First-principles data

- Ti2ZnPb in P4/mmm: r²SCAN (remark: without LO-TO splitting) ω_max(Γ) 276 1/cm
- V5Ni4P4 in I4/m, No. 87: r²SCAN DOS at the Fermi level 0.58 per eV per atom
- BiGa(SeO3)3 in P212121, No. 19: r²SCAN shifted to the HSE06 gap + spin-orbit coupling absorption threshold for vertical transitions at α = 1 μm⁻¹ 4.49 eV, calculated optical absorption onset relative to Eg 0.02 eV, absorption threshold for vertical transitions at α = 10 μm⁻¹ 4.63 eV, direct absorption coefficient at 589 nm 0.00 per μm, limiting efficiency of a 0.5-micrometre-thick solar cell based on the direct absorption spectrum 0.0 %
- Mg2AsN3 in Cmc21, No. 36: HSE06 net magnetic moment μ 0.00 Bohr magnetons per atom
- CdBi2S4 in R-3m, +1.5% uniaxial strain along [1-100]: r²SCAN+rVV10 mh* (harmonic average over directions) 1.401 m_e, E(ε) − E(0) 1.271 meV atom⁻¹, tension-positive uniaxial stress 1.140 GPa
- ordered In0.4Ga0.6N in R3m, No. 160: r²SCAN mean atomic volume 13.0 Å³ per atom
- pyrochlore Cd2Ru2O7: r²SCAN per-atom electron population of the occupied Cd(4d) states 9.9, cadmium 4d band centre (filled states only, valence band top at zero) -6.83 eV, per-atom electron population of the occupied Ru(4d) states 5.5, ruthenium 4d band centre (filled states only, valence band top at zero) -4.38 eV, per-atom electron population of the occupied O(2p) states 4.9, oxygen 2p band centre (filled states only, valence band top at zero) -3.40 eV
- Zr3C2Sb in P63/mmc, No. 194: r²SCAN DOS at the Fermi level 0.36 per eV per atom
- ZrIrZnIn in F-43m, No. 216: HSE06 lowest zone-centre optic mode frequency (negative when imaginary) 99.49 1/cm
- Sb2Te2Se in Immm, No. 71: HSE06 calculated band gap 0.00 eV; vs experimental value: Sb2Te2Se (alloy, R-3m): band gap 0.38 eV (4.2 K, infrared transmission)
- Ca4ZnGa3 in Pmm2: r²SCAN reflectivity for light of wavelength 450 nm 55 %, reflectivity for light of wavelength 550 nm 54 %, reflectivity for light of wavelength 633 nm 64 %, reflectivity for light of wavelength 650 nm 64 %
- Fe3As in Pm-3m, No. 221, (111) face, 6.2 Å thick film: MS-B86bl (remark: doubtful: it includes the strain energy of another functional's geometry) surface formation energy 1.34 J m⁻²
- amorphous Al54Hf26Si12Y8 oxide: r²SCAN+rVV10 (remark: a learned potential made the glass; this method failed its lab check; its conductivities tend to be low) thermal conductivity (Allen-Feldman, 100 K) 0.395 W m-1 K-1, thermal conductivity (Allen-Feldman, 150 K) 0.591 W m-1 K-1, thermal conductivity (Allen-Feldman, 200 K) 0.744 W m-1 K-1, thermal conductivity (Allen-Feldman, 250 K) 0.859 W m-1 K-1, thermal conductivity (Allen-Feldman, 400 K) 1.05 W m-1 K-1, thermal conductivity (Allen-Feldman, 500 K) 1.12 W m-1 K-1
- Cd2Si2PAs3 in C2, No. 5: rSCAN mean atomic volume 23.2 Å³ per atom
- Mg2VBr6 in P-31m, No. 162: r²SCAN+U+rVV10 layer thickness z_max − z_min from atomic coordinates 3.00 Å, monolayer strain on release from the crystal 0.0 %, centre-to-centre layer separation in the crystal 6.24 Å, shortest interlayer contact 3.92 Å
- Zn2In2GaGe in P-1, No. 2, P-1 site ordering, fraction of unlike pairs = 33%: r²SCAN crystallographic density Dx 6.996 g/cm^3, ⟨dNN⟩ 2.678 Å, unit cell dimension a 5.394 Å, b 6.359 Å, c-axis length 7.635 Å